Calculated properties

## TiS2I2 [C2/m], ultrathin sheet, 3L
PET-OMat-S+D3(BJ) (machine-learned potential) results
cleavage energy: 0.3 J/m²

## Sc6CuZn3 [P2_1/m]
DFT (r2SCAN) results
principal component of the electric field gradient at the copper site: 2.79 ×10²¹ V/m²
quadrupole asymmetry parameter for copper: 0.83
magnitude of e²qQ/h at the Cu site: 14.8 MHz
highest Cu NQR frequency: 8.22 MHz

## BaMg2Ge2 [I4/mmm], holes
r2SCAN with spin–orbit coupling results
remark: The undoped crystal's own electrons and holes change the coefficient by 10 μV/K or more up to 10²⁰ per cm³ at 300 K, up to 10²¹ at 600 K and up to 10²¹ at 900 K, and the second set's often at heavier doping and lower temperature too. Those values, of which some even have their sign reversed, hang on the overlap, and on giving electrons and holes the same relaxation time. r2SCAN can close a real gap. HSE06 gives these bands no gap
(PF/τ)_max (300 K): 0.97 ×10¹⁰ W/(m K² s)
(PF/τ)_max (600 K): 3.9 ×10¹⁰ W/(m K² s)
(PF/τ)_max (900 K): 4.5 ×10¹⁰ W/(m K² s)

## RhPt3Ga2 [Pmc2_1]
DFT (r2SCAN) results
calculated energy gap: 0.0 eV

## Ca2Y3In3Te8 [R-3m]
DFT (r2SCAN) results
net spin moment: 0.0 μB per atom

## HfRh2Fe [P4/mmm]
hybrid DFT (HSE06) results
remark: not the ground state
lowest optical phonon frequency at Γ (imaginary shown as negative): 134.6 cm^-1

## V4N [Cmmm]
DFT-LDA results
electronic density of states near the Fermi level (within about 0.2 eV): 0.533 states/eV per atom

## CsOsCl6 [R-3m]
r2SCAN+rVV10 results
closest Os–Cl contact distance: 2.31 angstrom
closest Cs–Cl contact distance: 3.54 angstrom

## SrGd2O4(100) (Pnma)/BiPO4(0001) (P3_121) interface
r2SCAN+rVV10 results
work of separation (WoS): 1.79 J/m²
d_min (film–substrate): 2.11 angstrom
interface dipole potential step ΔV: -3.04 eV

## CuZn2AlS4 [I-42m]
DFT (r2SCAN) results
bulk modulus K: 83 GPa

## NbMoCuAl3 [R3m]
MN15-L results
calculated energy gap: 0.0 eV

## Hf10AuSn7 [P-31m]
DFT (r2SCAN) results
n(Sn 5p) per atom summed over filled states: 3.0
Sn 5p-band center vs. E_F (occupied states): -2.98 eV

## NaAgSe [P4/nmm]
DFT (r2SCAN) results
m_e*: 0.13 m_0

## Mg5Te4S [I-4m2], Mg and Te on each other's sites, charge: 0
r2SCAN+rVV10 results
remark: ends as another defect, in which an exchanged atom lies far from the site that it was given
close anti-site pair energy: 5.64 eV

## CeOsSi [P4/nmm]
DFT (r2SCAN) results
n(Si 3p) per atom summed over filled states: 2.7
Si 3p-band center vs. E_F (occupied states): -3.38 eV

## ZnVAsO6 [P-31c]
r2SCAN with spin–orbit coupling results
intrinsic Seebeck coefficient along the a axis at 900 K: -620 μV/K
intrinsic Seebeck coefficient along the c axis at 900 K: 960 μV/K

## AgCu2TeSe [P2_1/m]
DFT (r2SCAN) results
bulk modulus K: 41 GPa

## Si2NCl5 [P2_1/c]
r2SCAN+rVV10 results
elastic constant C46: 0.8 GPa

## Mg5Ga5Sn [P-6m2]
DFT (r2SCAN) results
plasma frequency: 4.68 eV
root-mean-square Fermi velocity: 8.06 ×10⁵ m/s
figure of merit ρ_0λ: 20.0 ×10⁻¹⁶ Ω m²
minimum unscreened plasma frequency: 4.18 eV
maximum plasma frequency: 4.91 eV
figure of merit ρλ along the optimal transport axis: 18.8 ×10⁻¹⁶ Ω m²

## FeCo2AlC [P2/m], Mn substituting for Fe, 1 in 6
hybrid DFT (HSE06) results
remark: doubtful
substitution energy: -0.1 eV

## ordered Mg0.4Cd0.4Hg0.2Se0.2Te0.8 [Cm], under biaxial strain of -3% in the (010) plane
hybrid DFT (HSE06) results
lowest optical phonon frequency at Γ (imaginary shown as negative): 21.09 cm^-1

## Sr3Ru4O12 [I4/mmm], neutral V_O center
DFT (r2SCAN) results
change in net magnetic moment per vacancy: -1.85 μ_B

## Co3Ga2Al [P4/mmm]
DFT (r2SCAN) results
n(Al 3p) per atom summed over filled states: 2.3
Al 3p-band center vs. E_F (occupied states): -4.39 eV

## SiO2–MoPd interface
r2SCAN with HSE06 band edges results
remark: a learned potential made the glass; doubtful
hole Schottky barrier: 4.71 eV

## K2CoS2 [Ibam]
r2SCAN+rVV10 results
K-projected mean phonon frequency: 118 cm^-1
Co-projected mean phonon frequency: 169 cm^-1
S-projected mean phonon frequency: 206 cm^-1

## ZnHSe [C2/m]
hybrid DFT (HSE06) results
calculated energy gap: 3.0 eV

## Ti4N5 [I4/m]
GFN1-xTB (tight binding) results
remark: without LO-TO splitting
highest Γ-point phonon frequency: 461 cm^-1

## K2PdCl4(100) (P4/mmm)/BaCu2S2(101) (Pnma) interface
r2SCAN+rVV10 results
work of separation (WoS): 0.49 J/m²
d_min (film–substrate): 2.79 angstrom
interface dipole potential step ΔV: -1.27 eV

## zinc-blende indium arsenide [F-43m]
HSE06+D3 results
E_form: -0.3 eV atom⁻¹
expt.: formation enthalpy = -60 kJ/mol, or -0.31 eV/atom (298 K, thermochemical tables)

## K3TlF4 [Pm-3m]
PET-MAD-S 1.6 (machine-learned potential) results
E_form: -2.7 eV atom⁻¹

## Cu3Pd4O12 [Im-3]
DFT (r2SCAN) results
magnitude of e²qQ/h at the O site: 11.9 MHz
highest O NQR frequency: 3.53 MHz

## CdSn2Te3 [P-3m1], (01-12) surface
r2SCAN+rVV10 results
E_surf: 0.3 J/m²